DFT results

| crystal | space group | functional | result | experiment |
|---|---|---|---|---|
| rhombohedral ordered Hg0.5Cd0.5S | #160 | r²SCAN+rVV10 | G 14.5 GPa; Young's modulus E 40.4 GPa; Poisson ratio 0.39; mass per unit volume 6.19 g/cm^3; bulk modulus 62.5 GPa; universal anisotropy 1.6 | - |
| rhombohedral Cs4Au7Sn2 | #166 | r²SCAN | G 14 GPa; Young's modulus E 37 GPa | - |
| triclinic C14H12ClN5 | #2 | r²SCAN+rVV10 | G 7.1 GPa; Young's modulus E 18.1 GPa; Poisson ratio 0.27; mass per unit volume 1.48 g/cm^3; bulk modulus 11.6 GPa; universal anisotropy 1.8 | - |
| orthorhombic TaNiB | #62 | r²SCAN | G 186 GPa; Young's modulus E 461 GPa | - |
| tetragonal Sr3AlSbO7 | #107 | r²SCAN | G 77.3 GPa; Young's modulus E 191 GPa; Poisson ratio 0.24; mass per unit volume 5.52 g/cm^3; bulk modulus 114 GPa; universal anisotropy 0.71 | - |
| tetragonal Na3SbS4 | #114 | r²SCAN | G 9.3 GPa; Young's modulus E 24.7 GPa; Poisson ratio 0.32; mass per unit volume 2.84 g/cm^3; bulk modulus 23.3 GPa; universal anisotropy 1.1 | - |
| monoclinic Rb5AlO4 | #14 | r²SCAN | G 9 GPa; Young's modulus E 25 GPa | - |
| orthorhombic CuMnSb2Se5 | #36 | r²SCAN+rVV10 | G 15.3 GPa; Young's modulus E 39.0 GPa; Poisson ratio 0.27; mass per unit volume 5.85 g/cm^3; bulk modulus 24.8 GPa; universal anisotropy 0.80 | - |
| orthorhombic YMgPt2Ga4 | #38 | r²SCAN | G 46.7 GPa; Young's modulus E 123 GPa; Poisson ratio 0.31; mass per unit volume 9.16 g/cm^3; bulk modulus 108 GPa; universal anisotropy 0.92 | - |
| cubic ordered Cu4Te0.5S2.5 | #216 | r²SCAN | G 27.4 GPa; Young's modulus E 74.4 GPa; Poisson ratio 0.36; mass per unit volume 5.49 g/cm^3; bulk modulus 88.7 GPa; universal anisotropy 0.47 | - |
| tetragonal Sc5MgRh4 | #123 | r²SCAN | G 48.1 GPa; Young's modulus E 125 GPa; Poisson ratio 0.30; mass per unit volume 6.12 g/cm^3; bulk modulus 100 GPa; universal anisotropy 0.27 | - |
| rhombohedral Ag4Sn | #166 | r²SCAN+rVV10 | G 22 GPa; Young's modulus E 60 GPa | - |
| tetragonal Ni2PdPtSi2 | #99 | r²SCAN | G 77.2 GPa; Young's modulus E 207 GPa; Poisson ratio 0.34; mass per unit volume 10.4 g/cm^3; bulk modulus 215 GPa; universal anisotropy 0.48 | - |
| monoclinic Pd2P2O7 | #12 | r²SCAN | G 36.8 GPa; Young's modulus E 95.4 GPa; Poisson ratio 0.29; mass per unit volume 4.60 g/cm^3; bulk modulus 44.7 GPa; universal anisotropy 15 | - |
| tetragonal ordered Hg0.5Cd0.5Te | #122 | r²SCAN | G 14 GPa; Young's modulus E 37 GPa | - |
| tetragonal FeCo2Cu | #129 | r²SCAN | G 94 GPa; Young's modulus E 240 GPa | - |
| orthorhombic ScZnSi | #62 | r²SCAN | G 65.1 GPa; Young's modulus E 161 GPa; Poisson ratio 0.24; mass per unit volume 4.65 g/cm^3; bulk modulus 101 GPa; universal anisotropy 0.22 | - |
| NaGdCd10O8S4 | P1 | r²SCAN | G 14 GPa; Young's modulus E 40 GPa | - |
| orthorhombic La3YSn2 | #72 | r²SCAN | G 23.4 GPa; Young's modulus E 60.5 GPa; Poisson ratio 0.29; mass per unit volume 6.13 g/cm^3; bulk modulus 47.2 GPa; universal anisotropy 0.24 | - |
| rhombohedral As4Se3 | #166 | r²SCAN+D4 | G 23 GPa; Young's modulus E 57 GPa | - |
| orthorhombic AgPdRhO4 | #74 | r²SCAN | G 33.8 GPa; Young's modulus E 94.8 GPa; Poisson ratio 0.40; mass per unit volume 7.35 g/cm^3; bulk modulus 165 GPa; universal anisotropy 0.66 | - |
| orthorhombic Ta3B4 | #71 | r²SCAN | G 225 GPa; Young's modulus E 544 GPa | - |
| monoclinic InSe | #12 | r²SCAN+rVV10 | G 18.2 GPa; Young's modulus E 45.6 GPa; Poisson ratio 0.25; mass per unit volume 6.04 g/cm^3; bulk modulus 20.2 GPa; universal anisotropy 5.4 | bulk modulus = 44 GPa (equation-of-state fit); InSe (phase not stated): density = 5.55 g/cm³ |
| LaScPd5Si2 | P4/mmm | r²SCAN | G 42.2 GPa; Young's modulus E 114 GPa; Poisson ratio 0.36; mass per unit volume 8.25 g/cm^3; bulk modulus 131 GPa; universal anisotropy 0.14 | - |
| orthorhombic Cu2SiS3 | #36 | r²SCAN | G 40 GPa; Young's modulus E 104 GPa | - |
| rhombohedral TaNSe | #166 | r²SCAN+rVV10 | G 34.5 GPa; Young's modulus E 88.0 GPa; Poisson ratio 0.27; mass per unit volume 9.18 g/cm^3; bulk modulus 46.4 GPa; universal anisotropy 5.3 | - |
| hexagonal CsMgCl3 | #194 | r²SCAN+rVV10 | G 10 GPa; Young's modulus E 26 GPa | - |
| orthorhombic Ba2SrPd | #71 | r²SCAN+rVV10 | G 8.9 GPa; Young's modulus E 22.0 GPa; Poisson ratio 0.24; mass per unit volume 4.10 g/cm^3; bulk modulus 13.4 GPa; universal anisotropy 0.45 | - |
| rhombohedral MgTi6Ru7 | #148 | r²SCAN | G 107 GPa; Young's modulus E 275 GPa | - |